Calculated properties

When ordered Ba0.4Sr0.6O in I4/mmm, No. 139 is calculated with a learned potential, harmonic, at constant volume, on a structure that the potential relaxed and DFT didn't, the harmonic heat capacity at 298 K by a learned potential is 45.4 J/(mol K). When Ni3Al7 in Im-3m, No. 229 is calculated with PBEsol, quasi-harmonic to first order, at constant pressure, with the electrons' part, if any, the heat capacity at constant pressure at 300 K by PBEsol is 227 J/(mol K). When Mg4Rh7As6 in Im-3m is calculated with PBEsol, quasi-harmonic to first order, at constant pressure, with the electrons' part, if any, the heat capacity at constant pressure at 300 K by PBEsol is 408 J/(mol K). When Fe2ZrSi2 in I4/mmm, No. 139 is calculated with PET-OMAD-S (machine-learned potential), the lowest optical phonon at the zone centre (negative if imaginary) is 157.4 cm⁻¹, the mean linear thermal expansion coefficient at 300 K is 7.997 10⁻⁶/K, the mean Grüneisen parameter at 300 K is 1.665, the heat capacity at constant pressure at 300 K is 107.10 J/(mol K) and the entropy at 298.15 K is 117.20 J/(mol K). We ran GGA-PBEsol on copper disulfide (CuS2) in Pnnm, No. 58 and found that its lowest optical phonon at the zone centre (negative if imaginary) is 84.49 cm⁻¹, its mean linear thermal expansion coefficient at 300 K is 13.17 10⁻⁶/K, its mean Grüneisen parameter at 300 K is 1.540, its heat capacity at constant pressure at 300 K is 69.81 J/(mol K) and its entropy at 298.15 K is 89.04 J/(mol K). We ran GGA-PBEsol on HT-LCO (LiCoO2) and found that its lowest optical phonon at the zone centre (negative if imaginary) is 247.3 cm⁻¹, its mean linear thermal expansion coefficient at 300 K is 11.29 10⁻⁶/K, its thermal expansion coefficient across the c axis at 300 K is 7.959 10⁻⁶/K, its thermal expansion coefficient along the c axis at 300 K is 17.95 10⁻⁶/K, its mean Grüneisen parameter at 300 K is 1.388 and its heat capacity at constant pressure at 300 K is 72.84 J/(mol K). Experimentally, it has a linear thermal expansion coefficient of 13 10⁻⁶/K (polycrystal, 95% dense, 323 to 673 K, dilatometry) and a heat capacity of 71.56 J/(mol K) (298.15 K, adiabatic calorimetry). When YScTe3 in Fddd, No. 70 (temperature: 300) is calculated with PET-OMat, anharmonic (SCPH), at 300 K, on a structure that the potential relaxed and DFT didn't, the volume at 300 K by SCPH in a learned potential is 33.61 Å³ per atom and the vibrational entropy at 300 K by SCPH in a learned potential is 215.5 J/(mol K). When LiSbTe2 in R-3m, No. 166 is calculated with GGA-PBEsol, the lowest optical phonon at the zone centre (negative if imaginary) is 68.50 cm⁻¹, the mean linear thermal expansion coefficient at 300 K is 23.65 10⁻⁶/K, the thermal expansion coefficient across the c axis at 300 K is 23.44 10⁻⁶/K, the thermal expansion coefficient along the c axis at 300 K is 24.07 10⁻⁶/K, the mean Grüneisen parameter at 300 K is 1.692 and the heat capacity at constant pressure at 300 K is 100.16 J/(mol K). We ran PET-OMAD, anharmonic (SCPH), at 300 K, on a structure that the potential relaxed and DFT didn't on Ba2TeF2 in I4/mmm, No. 139 (temperature: 300) and found that its volume at 300 K by SCPH in a learned potential is 26.54 Å³ per atom and its vibrational entropy at 300 K by SCPH in a learned potential is 198.0 J/(mol K). When Hf2Zr3Ir3H in P63/mcm, No. 193 is calculated with a learned potential, quasi-harmonic to first order, at constant pressure, on a structure that the potential relaxed and DFT didn't, the heat capacity at constant pressure at 300 K by a learned potential is 208.8 J/(mol K). We ran PET-OMAD-S (machine-learned potential) on hcp magnesium metal (Mg) in P63/mmc, No. 194 and found that its mean linear thermal expansion coefficient at 300 K is 25.44 10⁻⁶/K, its mean Grüneisen parameter at 300 K is 1.556, its heat capacity at constant pressure at 300 K is 24.33 J/(mol K) and its entropy at 298.15 K is 31.42 J/(mol K). In experiments on it, the linear thermal expansion coefficient is 26 10⁻⁶/K (hcp, 273 to 373 K), the Grüneisen parameter is 1.46 (293 K), the heat capacity is 24.89 J/(mol K) (near room temperature) and the standard entropy is 7.77 cal/(mol K) (298 K, heat capacity integration). When ordered Cs0.5Rb0.5H in P4/mmm, No. 123 is calculated with DFT-LDA (remark: doubtful), the mean linear thermal expansion coefficient at 300 K is 28.73 10⁻⁶/K, the mean Grüneisen parameter at 300 K is 0.929, the heat capacity at constant pressure at 300 K is 39.82 J/(mol K) and the entropy at 298.15 K is 67.06 J/(mol K). We ran r2SCAN+rVV10, harmonic on TlScSe2 in P-3m1, No. 164 (element: Tl) and found that its ratio of the lowest phonon gap's upper edge to its lower (1 if there is no gap) by r2SCAN is 1, its zero-point energy by r2SCAN is 22.7 meV per atom, its vibrational entropy at 298 K by r2SCAN is 174.0 J/(mol K), its mean frequency of Tl's vibrations by r2SCAN is 41 cm⁻¹, its mean force constant of Tl by r2SCAN is 23 N/m and its root-mean-square displacement of Tl along one axis at 0 K by r2SCAN is 0.0473 Å. We ran GGA-PBEsol on rocksalt indium(III) nitride (InN) and found that its mean linear thermal expansion coefficient at 300 K is 11.71 10⁻⁶/K, its mean Grüneisen parameter at 300 K is 2.241, its heat capacity at constant pressure at 300 K is 43.54 J/(mol K) and its entropy at 298.15 K is 48.54 J/(mol K). Experiment gives InN (P63mc) a linear thermal expansion coefficient of 3.83 10⁻⁶/K. Experiment gives InN (hexagonal, P63mc) a standard entropy of 43.5 J/(mol K) (298 K). Experiment gives InN (wurtzite, P63mc) a heat capacity of 41.2 J/(mol K) (300 K). When La6B2N7 in C2/m, No. 12 is calculated with a learned potential, harmonic, at constant volume, on a structure that the potential relaxed and DFT didn't, the harmonic heat capacity at 298 K by a learned potential is 292 J/(mol K). When U2W in P6/mmm, No. 191 is calculated with PET-OMat, harmonic (on a structure that the potential relaxed and DFT didn't), the ratio of the lowest phonon gap's upper edge to its lower (1 if there is no gap) by a learned potential is 1, the zero-point energy by a learned potential is 20.5 meV per atom, the vibrational entropy at 298 K by a learned potential is 126.9 J/(mol K) and the harmonic heat capacity at 298 K by a learned potential is 72.9 J/(mol K). When Th3Pt3Sb4 in I-43d (element: Sb) is calculated with r2SCAN, harmonic, at constant volume, the harmonic heat capacity at 298 K by r2SCAN is 243 J/(mol K). We ran PET-OMAD-S (machine-learned potential) on ordered Cs0.25Rb0.75F in Pm-3m, No. 221 and found that its mean linear thermal expansion coefficient at 300 K is 34.92 10⁻⁶/K, its mean Grüneisen parameter at 300 K is 1.648, its heat capacity at constant pressure at 300 K is 50.78 J/(mol K) and its entropy at 298.15 K is 85.46 J/(mol K). When niobium diphosphide (NbP2) in C2/m, No. 12 is calculated with PBEsol, quasi-harmonic to first order, at constant pressure, with the electrons' part, if any, the heat capacity at constant pressure at 300 K by PBEsol is 64.5 J/(mol K). We ran r2SCAN+U, harmonic, at constant volume on BiMn2O6 in P-31m, No. 162 and found that its harmonic heat capacity at 298 K by r2SCAN+U is 166.5 J/(mol K). We ran PBEsol with the coupling to phonons on β-tungsten monoboride and found that its Sommerfeld coefficient γ is 3.19 mJ/(mol K²). In the lab, WB (I41/amd) shows a Sommerfeld coefficient of 2.12 mJ/(mol K²). When Na2HgO2 in I4/mmm, No. 139 is calculated with PET-OMAD-S (machine-learned potential), the entropy at 298.15 K is 147.85 J/(mol K). When AlB2-type zirconium diboride (ZrB2) is calculated with GGA-PBEsol, the mean linear thermal expansion coefficient at 300 K is 4.655 10⁻⁶/K, the mean Grüneisen parameter at 300 K is 1.325, the heat capacity at constant pressure at 300 K is 48.18 J/(mol K) and the entropy at 298.15 K is 34.92 J/(mol K). When it is measured, the linear thermal expansion coefficient is 5.9 10⁻⁶/K (AlB2 type (C32), ceramic), the heat capacity is 48.064 J/(mol K) (298 K) and the standard entropy is 35.9 J/(mol K) (298 K). We ran PBEsol, harmonic on La2SnSe4 in I-42d, No. 122 (element: Sn) and found that its ratio of the lowest phonon gap's upper edge to its lower (1 if there is no gap) by PBEsol is 1, its zero-point energy by PBEsol is 19.9 meV per atom, its vibrational entropy at 298 K by PBEsol is 308.7 J/(mol K), its mean frequency of Sn's vibrations by PBEsol is 60 cm⁻¹, its mean force constant of Sn by PBEsol is 32 N/m and its root-mean-square displacement of Sn along one axis at 0 K by PBEsol is 0.0542 Å. When BeMnF4 in I-42m is calculated with harmonic phonons (r2SCAN+U, with PBE+U+D3's Born charges), the ratio of the lowest phonon gap's upper edge to its lower (1 if there is no gap) by r2SCAN+U is 1.23, the zero-point energy by r2SCAN+U is 66.6 meV per atom, the vibrational entropy at 298 K by r2SCAN+U is 127.2 J/(mol K) and the harmonic heat capacity at 298 K by r2SCAN+U is 114.6 J/(mol K). When C in Fd-3m is calculated with PET-OMAD-S (machine-learned potential), the mean linear thermal expansion coefficient at 300 K is 1.258 10⁻⁶/K, the mean Grüneisen parameter at 300 K is 0.827, the heat capacity at constant pressure at 300 K is 6.557 J/(mol K) and the entropy at 298.15 K is 2.480 J/(mol K). Experiment gives it a linear thermal expansion coefficient of 1 10⁻⁶/K (293 K, selected literature value), a Grüneisen parameter of 1.1 (diamond, 293 K, from expansion), a heat capacity of 6.23 J/(mol K) (diamond, 298 K) and a standard entropy of 0.5829 cal/(mol K) (diamond, 298 K). When Ni2BeSi in Fm-3m, No. 225 (element: Ni) is calculated with r2SCAN, harmonic, at constant volume, the harmonic heat capacity at 298 K by r2SCAN is 84.8 J/(mol K). We ran GGA-PBEsol on zincblende boron phosphide (BP) and found that its mean linear thermal expansion coefficient at 300 K is 2.889 10⁻⁶/K, its mean Grüneisen parameter at 300 K is 0.697, its heat capacity at constant pressure at 300 K is 29.38 J/(mol K) and its entropy at 298.15 K is 19.810 J/(mol K). Experimentally, it has a linear thermal expansion coefficient of 3.6 10⁻⁶/K (300 K), a heat capacity of 29.6 J/(mol K) (cubic) and a standard entropy of 27 J/(mol K). When KNa2B3O6 in C2/c is calculated with r2SCAN, harmonic, at constant volume, the harmonic heat capacity at 298 K by r2SCAN is 194 J/(mol K). When B2 IrAl is calculated with GGA-PBE, the mean linear thermal expansion coefficient at 300 K is 8.430 10⁻⁶/K, the mean Grüneisen parameter at 300 K is 2.124, the heat capacity at constant pressure at 300 K is 46.00 J/(mol K) and the entropy at 298.15 K is 56.78 J/(mol K). We ran r2SCAN+rVV10, quasi-harmonic to first order, at constant pressure on KOH·2H2O in P4mm, No. 99 and found that its heat capacity at constant pressure at 300 K by r2SCAN is 121.5 J/(mol K). When Rb2K7Cl9 in Amm2 is calculated with PET-MAD, harmonic (on a structure that the potential relaxed and DFT didn't), the ratio of the lowest phonon gap's upper edge to its lower (1 if there is no gap) by a learned potential is 1, the zero-point energy by a learned potential is 20.9 meV per atom, the vibrational entropy at 298 K by a learned potential is 770 J/(mol K) and the harmonic heat capacity at 298 K by a learned potential is 437 J/(mol K).